First-principles data

formula; symmetry; theory; result; experiment
C14H13N3O3; #9; hybrid DFT (HSE06); "calculated least direct gap 2.67 eV; calculated band gap with spin-orbit coupling 2.64 eV"; -
AuSbSr2; #225; hybrid DFT (HSE06); calculated least direct gap 0.97 eV; -
ilmenite NaBiO3; R-3; hybrid DFT (HSE06); calculated least direct gap 2.83 eV; -
Sr2InTaO6; I4/m; hybrid DFT (HSE06); calculated least direct gap 5.92 eV; Sr2InTaO6 (P21/c): band gap = 3.84 eV (powder, diffuse reflectance)